Q: What does r²SCAN give for Sc16RuGa6Al9 (Fm-3m)?
A: The volume is 19 A^3/atom.

Q: What does r2SCAN+rVV10 shifted to the HSE06 gap give for C11H21NO7 (P21)?
A: The n (λ = 589 nm, E nearly ⊥ ab) is 1.55, the refractive index n_b at 589 nm is 1.57 and the refractive index n at 6° from [100] (λ = 589 nm) is 1.63.

Q: What does r²SCAN give for In2S3 (C2/m)?
A: The volume is 24 A^3/atom.
In the lab, In2S3 (R-3c) shows a volume of 21.83 Å³/atom (diffraction).

Q: What does PBEsol give for Ni2CoRuSi8 (P4/mmm)?
A: The lowest zone-centre optic mode frequency (negative when imaginary) is 150.9 1/cm, the phonon-limited basal-plane resistivity at 300 K is 27.63 μΩ·cm, the phonon-limited electrical resistivity ρ_c at 300 K is 28.58 μΩ·cm, the dimensionless electron–phonon coupling λ_el-ph is 0.670 and the average distance an electron travels between collisions at 300 K is 6.386 nm.

Task: estimate the r2SCAN+rVV10 result for GaInSb4 (R3m).
Answer: magnetization M 0.0 μ_B/atom

Task: estimate the r2SCAN+rVV10 result for InSrTl2Cl5 (Cmc21).
Answer: In–Cl nearest-neighbor distance 2.83 Å, Sr–Cl nearest-neighbor distance 2.85 Å and Tl–Cl nearest-neighbor distance 3.00 Å

Task: estimate the r²SCAN result for Cu2Cr3HfS8 (Pmna) (remark: without LO-TO splitting).
Answer: highest Γ-point phonon frequency 394 1/cm

Task: estimate the HSE06 result for the (011) surface of Gd3(BO3)S3 (P-1) (ending in S over O, from the bulk band edges).
Answer: E_vac − E_VBM 6.1 eV

Task: estimate the r²SCAN result for ScRh2Sn (Fm-3m).
Answer: Curie point temperature 183 K, MFA critical temperature T_c 243 K, Curie-Weiss temperature θ_CW 243 K and spin-wave bandwidth 627 meV

Q: What does PET-MAD-S 1.6 (machine-learned potential) give for AlGa2N3 (P-3m1)?
A: The VRH shear modulus G is 165.5 GPa, the Young's modulus E in the Hill approximation is 408.3 GPa, the elastic stiffness coefficient c11 is 538.3 GPa, the elastic stiffness coefficient c12 is 141.8 GPa, the elastic stiffness coefficient c13 is 86.71 GPa and the elastic stiffness coefficient c33 is 590.7 GPa.

Q: What does r2SCAN+U give for NdFe3B4O12 (R32)?
A: The ratio of bulk modulus to shear modulus is 3.18, the P-wave velocity V_P is 7.54 km/s, the transverse acoustic velocity is 3.55 km/s, the average speed of sound is 3.99 km/s, the θ_Debye is 548 K and the κ_L,min is 1.7 W/m·K.

Task: estimate the r²SCAN result for Cd6S2Se3Te (Pm).
Answer: calculated electronic band gap 0.8 eV